* NaLiPuCl6 [P-31c]: r²SCAN+rVV10 effective density of valence states at 300 K 1.1e+20 per cm³, distance to the next valence band of its spin 0.00 eV, distance to the valence top of the other spin 0.75 eV
* Pd2RuF8 [C2/m]: r2SCAN meta-GGA electron density of states mass 23 m_e, effective density of conduction states at 300 K 2.7e+21 per cm³, distance to the next conduction band of its spin 0.00 eV, hole mass 2.2 m_e, hole density of states mass 10 m_e, effective density of valence states at 300 K 8.3e+20 per cm³
* NaCoCl4 [P-1]: r²SCAN+U shifted to the HSE06 gap computed onset above band gap 0.08 eV, onset of direct absorption at 10 per μm 2.47 eV, direct absorption at 589 nm 0.00 per μm, efficiency of an ideal solar cell 0.5 μm thick by direct absorption 14.3 %
* Ba3Au2Si4 [C2/m]: r2SCAN meta-GGA states at the Fermi level 0.63 per eV per atom
* HfV4Mo [F-43m]: r2SCAN meta-GGA field gradient Vzz (Hf) 0.00 ×10²¹ V/m², field gradient Vzz (V) 2.61 ×10²¹ V/m², field gradient's asymmetry (V) 0.00, quadrupole coupling size (V) 3.29 MHz, highest NQR line (V) 0.704 MHz, field gradient Vzz (Mo) 0.00 ×10²¹ V/m²
* low-temperature monoclinic sodium closo-dodecaborate: r²SCAN with spin–orbit coupling valence spin splitting 0.00 meV, valence spin splitting coefficient α 0.00 eV Å, conduction spin splitting 0.00 meV, conduction spin splitting coefficient α 0.00 eV Å
* nickel [Im-3m]: DFT-LDA volume 10.1 Å³/atom; vs experiment: Ni (Fm-3m): volume 10.94 Å³/atom (diffraction)
* δ-cesium lead iodide: r²SCAN+D4 lattice constant a 10.564 Å, lattice constant b 4.820 Å, lattice constant c 17.894 Å; vs experiment: a = 10.45, b = 4.796, c = 17.76 Å (295 K, diffraction, on the paper's own axes)